With r2SCAN, we obtain for Ta5Ir4Au (space group P4/mmm) a formation energy of -0.5 eV atom⁻¹. With r²SCAN+U+rVV10, we obtain for WRb$_2$SCl$_5$ (space group I4mm, No. 107) a cell volume per atom of 27 Å3/atom. Calculations on Ag$_2$Ba$_2$SeSF$_2$ (space group P4mm, No. 99) with HSE06 yield a calculated bandgap of 2.4 eV. With LAK, we obtain for ZrSi (space group Pm-3m) (remark: doubtful: it includes the strain energy of another functional's geometry) a formation energy of -0.2 eV atom⁻¹. In experiments on ZrSi (B27 orthorhombic, Pnma), the formation enthalpy is -35 kcal/mol. Calculations on Zn$_2$CdMgSe$_2$S$_2$ (space group C2, No. 5) with BLYP yield a reciprocal of the direction-averaged inverse hole effective mass of 0.364 m_e, a frequency of the highest optical mode at Γ in the computed cell of 324.6 cm^-1 and a ΔH$_{mix}$ relative to MgCdZn$_2$Se$_4$ (I-42m) and MgCdZn$_2$S$_4$ (I-42m) of 2.616 meV per atom. Calculations on SrMg5Si2 (space group Immm) with r2SCAN yield a total magnetic moment per atom of 0.0 μ_B/atom. Calculations on a Gd-on-Zn substitution in Cs₃ZnH₅ (space group I4/mcm, no. 140) with HSE06 (remark: 4f levels left out) yield a trap level E$_t$ − E$_v$ (+1/0) of 2.04 eV, a donor ionization energy (+1/0) of 1.67 eV, an acceptor ionization energy (0/−1) of 3.24 eV and a trap depth E$_c$ − E$_t$ (0/−1) of 0.47 eV. Calculations on CrB-type CoY with r2SCAN yield a stiffness coefficient c$_{11}$ of 120 GPa, a stiffness coefficient c$_{12}$ of 57.1 GPa, a stiffness coefficient c$_{13}$ of 50.4 GPa, a stiffness coefficient c$_{22}$ of 76.3 GPa, a stiffness coefficient c$_{23}$ of 54.3 GPa and a stiffness coefficient c$_{33}$ of 121 GPa. With r2SCAN, we obtain for Zn$_5$Ni$_6$Ta (space group Cmmm, No. 65) a ⟨q$_{Bader}$⟩(Ta) of 1.24 e, a ⟨q$_{Bader}$⟩(Ni) of -0.36 e and a ⟨q$_{Bader}$⟩(Zn) of 0.18 e. Calculations on NaScSi2O6 (space group C2/c) with r2SCAN yield an energy above the convex hull of 0.0 meV per atom, a cohesion energy of 6.31 eV atom⁻¹ and a D$_{calc}$ of 3.21 g/cm^3. Calculations on double perovskite Ba2ScNbO6 (space group Fm-3m) with r2SCAN yield an electron Fröhlich parameter α$_e$ of 2.43, a stabilisation energy of the electron polaron of 189 meV, a polaronic electron mass of 1.3 m_e, a Fröhlich polaron coupling constant for holes of 3.64, a binding energy E$_{pol}$ of a hole polaron of 290 meV and a polaron-renormalized hole effective mass of 4.8 m_e. Calculations on Co substituting for Cd in Ag2CdSiS4 (space group Pmn21) (1 in 4) with PBEsol+DMFT yield a largest long-lived d-shell local moment in the paramagnetic state of 2.842 μB and a maximum instantaneous local moment of a d shell of 2.878 μB. Calculations on V$_2$ScBaO$_8$ (space group P-3m1, No. 164) with HSE06 yield a calculated bandgap of 0.0 eV. With r2SCAN, we obtain for CaTiF6 (space group Fm-3m) a bulk modulus B$_0$ of 64 GPa. In experiments on it, the bulk modulus is 29 GPa (powder, 295 K, high-pressure X-ray diffraction). Calculations on the cubic NaBr(100)/cubic RbH(100) heterointerface, coincidence cell 2 with r²SCAN+rVV10 with HSE06 band edges yield a valence band offset (NaBr relative to RbH) of -1.95 eV and a conduction band offset (NaBr relative to RbH) of -0.512 eV. With r2SCAN, we obtain for Ga$_2$AgSrGe (space group Imm2, No. 44) a ⟨q$_{Bader}$⟩(Sr) of 1.38 e, a ⟨q$_{Bader}$⟩(Ag) of -0.41 e, a ⟨q$_{Bader}$⟩(Ga) of -0.11 e and a ⟨q$_{Bader}$⟩(Ge) of -0.74 e. Calculations on C2H6N4S (space group P-1) with r²SCAN+rVV10 yield an energy above the convex hull of 41 meV per atom, a cohesion energy of 4.19 eV atom⁻¹ and a D$_{calc}$ of 1.46 g/cm^3. Calculations on TiSiN$_2$O (space group Cc, No. 9) with LDA yield a calculated bandgap of 2.5 eV. With r2SCAN, we obtain for Cd$_2$CaRb$_3$F$_9$ (space group P-3m1, No. 164) an average Bader volume per Rb atom of 25.8 Å3, an average Bader volume per Ca atom of 11.2 Å3, an average Bader volume per Cd atom of 13.7 Å3 and an average Bader volume per F atom of 16.0 Å3. With r²SCAN+rVV10, we obtain for SnAl$_2$BaO$_6$ (space group P4/mmm, No. 123) (at the lattice parameters of BaTi$_2$SnO$_6$) an electronic density of states near the Fermi level (within about 0.2 eV) of 0.347 states/eV per atom. With r²SCAN+U+rVV10, we obtain for RhNiRbCl$_6$ (space group P312, No. 149) an absolute value of eQV_zz/h at the nickel nucleus of 2.15 MHz, a maximum nickel nuclear quadrupole resonance (NQR) frequency of 1.07 MHz, an EFG tensor eigenvalue V$_{zz}$ for Rh of 0.87 ×10²¹ V/m², an electric field gradient asymmetry η at the rhodium nucleus of 0.00, an EFG tensor eigenvalue V$_{zz}$ for Cl of 15.9 ×10²¹ V/m² and an electric field gradient asymmetry η at the chlorine nucleus of 0.89. Calculations on Ni14RuIr (space group Amm2) with r2SCAN yield a site-projected magnetic moment of Ru of 0.75 μB and a site-projected magnetic moment of Ir of 0.39 μB. With r2SCAN, we obtain for DyTb$_3$N$_4$ (space group Pm-3m, No. 221) a cell volume per atom of 15 Å3/atom. With PBEsol, we obtain for SrSi2-type BaSi$_2$ ((111)-plane biaxial strain: +1%) a strain energy E$_s$ of 1.954 meV per atom and a direction-averaged in-plane stress σ$_{ip}$ (positive for tension) of 1.287 GPa.